Simulation summary

[PBEsol] rhombohedral Ba4La3YTe8 [R-3m, No. 166]: electronic density of states near the Fermi level (within about 0.4 eV) = 0.511 states/eV per atom
[r2SCAN] tetragonal Ti2Cu3 [P4/nmm, No. 129]: Δa/a (%) per 1% ΔV/V = 0.34, percentage lattice strain Δc/c at 1% volume dilatation = 0.33
[r2SCAN] CaSn2 [Cmmm]: N(EF) including spin-orbit coupling = 0.36 per eV per atom
[PBEsol] chalcopyrite CGSe [I-42d, No. 122]: V/N = 21.5 A^3/atom; vs observed: volume = 21.76 Å³/atom (293 K, diffraction)
[r2SCAN] rhombohedral β-cuprous thiocyanate: largest linear electro-optic coefficient = 2.26 pm/V, maximum n³r = 35.3 pm/V, highest n³r normalized by the relative permittivity in the field direction = 5.53 pm/V
[r2SCAN] CaZr2Zn6 [P6/mmm]: V/N = 17.9 A^3/atom
[r2SCAN] trigonal BiCdIrO6 [P-31c, No. 163]: E_hull = 36 meV atom⁻¹, atomization energy per atom = 4.03 eV per atom, mass density = 8.53 g cm⁻³, formation energy with SOC = -0.926 eV per atom
[r2SCAN] rhombohedral Sc2SnC [R-3m, No. 166]: ρ(300 K) = 30.9 micro-ohm cm